First-principles data

At the r2SCAN with HSE06 band edges level, Sm on Mg's site in Mg3WO6 [R-3] (in the growth that favours it most) (remark: further charges may be stable) shows an E_f(q = +1, E_F = E_VBM) of -2.49 eV and an E_f(q = 0, E_F = E_VBM) of 1.12 eV. According to r2SCAN+rVV10, Fm-3m Au (100)/I-42m Cu2ZnSiTe4 (001) (remark: this method failed a lab check: work of separation) has an ideal work of separation (W_sep) of 1.21 J/m2. At the r2SCAN meta-GGA level, rhombohedral K6PaO6 [R-3] shows a principal EFG component V_zz at the K site of 4.38 ×10²¹ V/m², an electric field gradient asymmetry η at the potassium nucleus of 0.92, a K quadrupolar coupling constant C_Q (absolute value) of 6.39 MHz, a highest zero-field quadrupole resonance frequency of the K nuclei of 3.61 MHz, a principal EFG component V_zz at the O site of 4.70 ×10²¹ V/m² and an electric field gradient asymmetry η at the oxygen nucleus of 0.16. At the DFT-LDA level, Co4SnSi7 [P-43m] shows an average volume per atom of 13.1 Å³ per atom. According to r2SCAN+U and HSE06, orthorhombic YMnAlO5 [Pbam] has a largest ω_LO among the polar modes of 840 cm⁻¹. At the r2SCANh level, tetragonal VTiTaO6 [P4_2nm] shows a calculated occupied-unoccupied gap of 1.715 eV and a maximum spin magnetic moment on a single atom of 1.809 Bohr magnetons. According to r2SCAN+rVV10, BaPrAuS3 [Cmcm] has a heat of formation of -1.84 eV/atom. According to r2SCAN meta-GGA, tetragonal Sc4Pd3Ag [P4/mmm] has a plasma energy of 5.91 eV, an RMS Fermi velocity of 6.13 ×10⁵ m/s, a resistivity–mean free path product (ρλ) of 8.85 ×10⁻¹⁶ Ω m², a smallest intraband plasma frequency of 5.84 eV, a largest principal value of ω_p of 5.94 eV and a resistivity–mean free path product along the best axis of 8.78 ×10⁻¹⁶ Ω m². According to r2SCAN meta-GGA, hcp Pd [P63/mmc] has an average volume per atom of 15.0 Å³ per atom. In experiments on Pd (Fm-3m), the volume is 14.71 Å³/atom (diffraction). According to r2SCAN meta-GGA, monoclinic AgZn2F6 [C2/m] (remark: has imaginary modes; without LO-TO splitting) has a highest phonon wavenumber at q = 0 (without LO–TO splitting) of 457 cm⁻¹. At the r2SCAN+rVV10 shifted to the HSE06 gap level, trigonal CsNaPH [P3m1] shows a refractive index in the long-wavelength limit of 2.08, an ε_inf of 4.35, a n at 589 nm of 2.36, a zero-frequency electronic birefringence Δn(0) of 0.055, a 589 nm birefringence of 0.229 and a direct absorption edge (α = 1 μm⁻¹) of 2.16 eV. According to r2SCAN meta-GGA, Ta2V3B2 [C2/m] has a mean Bader charge on tantalum atoms of 0.84 e, a mean Bader charge on vanadium atoms of 0.39 e and a mean Bader charge on boron atoms of -1.43 e. According to r2SCAN+rVV10, monoclinic Cs6Au2Br3Cl [C2/m] has a principal EFG component V_zz at the Cl site of 0.13 ×10²¹ V/m², an electric field gradient asymmetry η at the chlorine nucleus of 0.63, a Cl quadrupolar coupling constant C_Q (absolute value) of 0.258 MHz and a highest zero-field quadrupole resonance frequency of the Cl nuclei of 0.137 MHz. According to r2SCAN meta-GGA, KIn2F7 [Immm] has an energy above hull (E_hull) of 0.0 meV atom⁻¹, a cohesive energy E_c of 4.08 eV/atom and a density of 4.54 g cm⁻³. In experiments on KIn2F7 (P21/m), the density is 4.58 g/cm³ (single crystal, measured density). At the r2SCAN+rVV10 level, ottemannite tin sesquisulfide [Pnma] shows a Sn root mean square displacement (1D RMSD) at 0 K of 0.043 Å and a S root mean square displacement (1D RMSD) at 0 K of 0.053 Å. According to r2SCAN+U, tetragonal Tl2PbNpF8 [I-4m2] has a n(Tl 6s) per atom summed over filled states of 1.9, a VBM-referenced center of mass of the occupied Tl 6s partial DOS of -2.23 eV, a n(Tl 6p) per atom summed over filled states of 0.4, a VBM-referenced center of mass of the occupied Tl 6p partial DOS of -3.86 eV, a n(Pb 6s) per atom summed over filled states of 1.9 and a VBM-referenced center of mass of the occupied Pb 6s partial DOS of -5.63 eV. According to r2SCAN meta-GGA, amorphous La0.7Lu0.3O1.09N0.27 on 4H-SiC (remark: a learned potential made the glass) has a density of the dielectric of 6.751 g cm⁻³ and an ε_inf (insulator) of 4.531. According to r2SCAN with HSE06 band edges, V_K in rhombohedral K4Er3ScO8 [R-3m] (lattice site 3a (0 0 0), growth environment most favourable for its incorporation) (remark: further charges may be stable) has an E_f(q = 0, E_F = E_VBM) of 1.26 eV and an E_f(q = -1, E_F = E_VBM) of 2.19 eV. According to HSE06 hybrid DFT, orthorhombic NbMoAuAl5 [Pmm2] (remark: without LO-TO splitting) has a highest phonon wavenumber at q = 0 (without LO–TO splitting) of 381 cm⁻¹. At the PBEsol+DMFT at 600 K with a fixed double counting, paramagnetic level, tetragonal MnAl3 [I4/mmm] shows a band gap of the paramagnetic state from DMFT of 0.0 eV, an equal-time local moment from DMFT of 2.498 Bohr magnetons and a long-time μ_loc (DMFT) of 1.84 Bohr magnetons. In experiments on MnAl3 (phase not stated), the band gap is 0 eV (metallic, no gap). At the r2SCAN meta-GGA level, orthorhombic uranium digermanide [Cmmm] shows a U 6d contribution to N(E_F) in states per eV per U atom of 0.28, a U 5f contribution to N(E_F) in states per eV per U atom of 0.94, a Ge 4s contribution to N(E_F) in states per eV per Ge atom of 0.018 and a Ge 4p contribution to N(E_F) in states per eV per Ge atom of 0.18. According to r2SCAN meta-GGA, tetragonal Hf2TiNbGa2 [P4_2/mmc] has a density of 9.72 g cm⁻³, an energy above the lowest-energy combination of other phases of 41 meV atom⁻¹, a cohesive energy E_c of 5.37 eV/atom and an electronic density of states at the Fermi level N(E_F) of 0.88 per eV per atom. At the r2SCAN meta-GGA level, orthorhombic Mn5Ir [Cmmm] shows an interband contribution to ε_2 at 0.5 eV of 29, an interband contribution to ε_2 at 0.75 eV of 26, an interband contribution to ε_2 at 1 eV of 26, an interband contribution to ε_2 at 1.25 eV of 28, an interband contribution to ε_2 at 1.5 eV of 27 and an interband contribution to ε_2 at 2 eV of 27. According to r2SCAN+rVV10, delta-GaSe [P63mc] has an average volume per atom of 24.6 Å³ per atom. When GaSe (P63mc) is measured, the volume is 24.41 Å³/atom (diffraction). According to r2SCAN meta-GGA, Sn-119 Moessbauer spectrometry of orthorhombic Sc4SnSbO [Cmcm] has a Sn Mössbauer shift δ (w.r.t. CaSnO3 or SnO2) of 1.70 mm/s, a Sn quadrupole splitting of 0.14 mm/s, a principal EFG component V_zz at the Sn site of -1.68 ×10²¹ V/m² and an electric field gradient asymmetry η at the tin nucleus of 0.18. According to r2SCAN meta-GGA, tetragonal Zn2SnGeP4 [I-4] (remark: signs depend on the cell's orientation) has an ionic contribution to the Pockels coefficient r63 of -0.42 pm/V, an ionic contribution to the Pockels coefficient r41 of -0.41 pm/V, an ionic contribution to the Pockels coefficient r51 of -0.04 pm/V and an ionic contribution to the Pockels coefficient r13 of -0.08 pm/V. At the r2SCAN+rVV10 level, monoclinic AsP3 [Pm] shows an energy above hull (E_hull) of 38 meV atom⁻¹, a cohesive energy E_c of 3.39 eV/atom and a density of 3.30 g cm⁻³. According to HSE12s, monoclinic Cu4AgSn [C2] has a calculated E_g of 0.00 eV. According to r2SCAN meta-GGA, ferroelectric lithium niobate [R3c] has a modulus of elasticity in shear of 67 GPa and a Young's modulus of elasticity of 169 GPa. Experiment gives LiNbO3 (R3c) a shear modulus of 68 GPa and a Young's modulus of 170 GPa. At the r2SCAN meta-GGA level, NbVO5 [P21/c] shows an energy above hull (E_hull) of 0.0 meV atom⁻¹, a cohesive energy E_c of 6.33 eV/atom and a density of 3.26 g cm⁻³. At the MS-PBEl level, a neutral S vacancy (site 2 of 2) in TiMo3S2Se6 [P3m1] (48-atom cell, from the pure elements) (remark: doubtful: it includes the strain energy of another functional's geometry) shows an E_f of 3.07 eV. According to vdW-DF2, tetragonal MnFeIr2Co2In2 [P-4m2] (P-4m2-ordered, unlike-pair fraction 33%) has a total magnetic moment per atom of 1.17 μ_B/atom.